DFT results

crystal & symmetry & case & expt. & functional & remark & result \\
\hline
Al1 As1 In2 Sb2 (11$\bar{2}$0) & #156 & 6.7 Å thick film & - & DFT (PBEsol) & - & computed smallest valence-to-conduction band gap at the same k-point 0.501 eV \\
Mo2 Pt1 Ta1 & #131 & - & - & r²SCAN+SOC & doubtful: it includes the strain energy of another functional's geometry & formation energy per atom -0.22 eV per atom \\
hexagonal MgB$_{2}$ & - & - & density = 2.57 g/cm³ (hexagonal, 298 K), cohesive energy = 323.3 kcal/mol (derived from formation enthalpy at 298 K) & DFT (PBE) & - & density ρ 2.64 g/cm3; decomposition energy (negative if stable) -14 meV per atom; cohesive energy of the solid 4.80 eV per atom; DOS at E$_{F}$ 0.23 per eV per atom \\
Be1 Ca1 Si1 & #194 & - & - & DFT (r2SCAN) & - & V/N 19.0 Å3/atom \\
crystal of CuScO$_{2}$ with calcium doping of 10^18 per cm³, thermally annealed at 400 °C following 600 °C growth at anion share 0 and copper share 1 under hydrogen at 10^−1 bar & - & - & - & VASP (PBEsol with hybrid band edges) & hydrogen from H2 or its compound with the anion, whichever gives it the lower chemical potential & log₁₀ of the hole density in cm⁻³ 17.31; dopant supersaturation -0.0571 eV \\
Mo1 Ta1 W2 & #47 & - & - & EAM (force field) & - & VRH shear modulus G 121.5 GPa; Young's modulus (Voigt–Reuss–Hill average) 315.7 GPa; ν$_{H}$ 0.299; polycrystalline P-wave velocity 5.081 km s⁻¹; transverse sound velocity v$_{t}$ of the polycrystalline aggregate 2.718 km s⁻¹; θ$_{D}$ from elastic constants 356.7 K \\
cubic BAs & #216 & at a pressure of 2.5 GPa & BAs (F-43m) at ambient pressure: volume = 13.63 Å³/atom (diffraction) & DFT (PBEsol) & - & V/N 13.3 Å3/atom \\
scheelite-type NaO$_{4}$I & - & - & - & DFT (PBE) & - & computed smallest valence-to-conduction band gap at the same k-point 2.186 eV \\
MgTiO3 & C2/m & - & MgTiO3 (R-3): volume = 10.25 Å³/atom (diffraction) & rigid-ion Morse (force field) & doubtful: it relaxed to a cell whose proportions differ from the given one's by over 8% & V/N 11.6 Å3/atom \\
K2 Na1 Se6 Ta1 & #111 & - & - & DFT (r2SCAN) & - & density ρ 4.11 g/cm3; cohesive energy of the solid 3.54 eV per atom \\
In1 Te1 & #225 & at a pressure of 6 GPa & In1 Te1 (Fm-3m) at ambient pressure: volume = 29.22 Å³/atom (diffraction) & DFT (LDA) & - & V/N 25.7 Å3/atom \\
rock-salt RbBr & Fm-3m & - & - & r²SCAN+rVV10 & - & net spin moment 0.00 μ_B/atom \\